Calculated properties

compound & space group & system & theory & remark & result & measured \\
\hline
NdZn (100)/CuSbS2 (001) interface & - & - & r2SCAN+rVV10 & this method failed a lab check: work of separation & work of separation 3.25 J/m² & - \\
La-Pd-Pt-Sn compound La2PdPt3Sn4 & P-4m2 & - & r2SCAN meta-GGA & - & mean Bader basin volume (La) 23.1 Å³; mean Bader basin volume (Pd) 21.4 Å³; mean Bader basin volume (Pt) 26.2 Å³; mean Bader basin volume (Sn) 20.3 Å³ & - \\
ordered Hg0.5Zn0.5Se & Pna2_1 & fluorine dopant on a selenium site, Wyckoff position 4a (0.07, 0.61, 0.65) & HSE06 hybrid DFT & - & transition level above valence band (+1/0) 1.07 eV; transition level below conduction band (+1/0) 0.00 eV & - \\
β-VO(PO4) & Pnma & - & r2SCAN+U & - & calculated least direct gap 2.17 eV & - \\
cesium yttrium beryllium selenide (CsYBeSe3) & Cmcm & - & r2SCAN+rVV10 & - & field gradient Vzz (Cs) -6.41 ×10²¹ V/m²; field gradient's asymmetry (Cs) 0.90; quadrupole coupling size (Cs) 0.531 MHz; highest NQR line (Cs) 0.104 MHz; field gradient Vzz (Y) 3.28 ×10²¹ V/m²; field gradient's asymmetry (Y) 0.34 & - \\
ZnTe & F-43m & - & DFT-LDA & doubtful & mean electronic relative permittivity 9.499; long-wavelength refractive index (mean over directions) 3.082 & electronic permittivity 7.3 (zincblende), refractive index 2.76 (at 1240 nm, 298 K) \\
Sc3BiAsO & P21/m & - & r2SCAN meta-GGA & - & colour CIELAB (L*) 69; colour CIELAB (a*) -1; colour CIELAB (b*) -1; colour CIELAB (C*) 1 & - \\
largely disordered Mg on amorphous ZrO2 with 2 O/nm² between them & - & - & r2SCAN with HSE06 band edges & a learned potential made the glass; doubtful & hole barrier 4.42 eV & - \\
rock-salt LuN & - & - & HSE06 hybrid DFT & - & calculated least direct gap 1.58 eV & smallest direct gap 1.6 eV (optical interband edge) \\
Y2TlPb3 & Amm2 & - & r2SCAN meta-GGA & - & net magnetic moment 0.0 μB/atom & - \\
ordered Na0.4Li1.6O & P4/nmm & - & r2SCAN meta-GGA & - & net magnetic moment 0.0 μB/atom & - \\
LiLaOTe & P4/nmm & - & r2SCAN meta-GGA & - & mean Bader basin volume (Li) 3.8 Å³; mean Bader basin volume (La) 20.5 Å³; mean Bader basin volume (O) 13.9 Å³; mean Bader basin volume (Te) 48.5 Å³ & - \\
Ca-Mg-Al compound Ca2MgAl3 & R-3m & - & r2SCAN meta-GGA & metallic, and in good metals electrons carry most of the heat & electronic thermal conductivity by Wiedemann Franz at 300 K 58 W/(m K); bulk over shear modulus 1.28; longitudinal sound speed 6.80 km/s; transverse sound speed 4.20 km/s; mean sound speed 4.64 km/s; Debye temperature 488 K; minimum lattice thermal conductivity 1.1 W/(m K) & - \\
barium palladium germanide (Ba3Pd2Ge4) & C2/m & - & r2SCAN meta-GGA & - & states at the Fermi level per eV per atom of its element (Ba 5d) 0.33; states at the Fermi level per eV per atom of its element (Pd 4d) 0.24; states at the Fermi level per eV per atom of its element (Ge 4s) 0.031; states at the Fermi level per eV per atom of its element (Ge 4p) 0.45 & - \\
bixbyite Sc2O3 & - & tin diffusing interstitially, neutral & HSE06 hybrid DFT & - & migration barrier (in all three dimensions) 2.48 eV & - \\
Tl2HgBe2F8 & R-3m & - & r2SCAN + spin-orbit coupling & - & valence spin splitting 0.00 meV; valence spin splitting coefficient α 0.00 eV Å; conduction spin splitting 0.00 meV; conduction spin splitting coefficient α 0.00 eV Å & - \\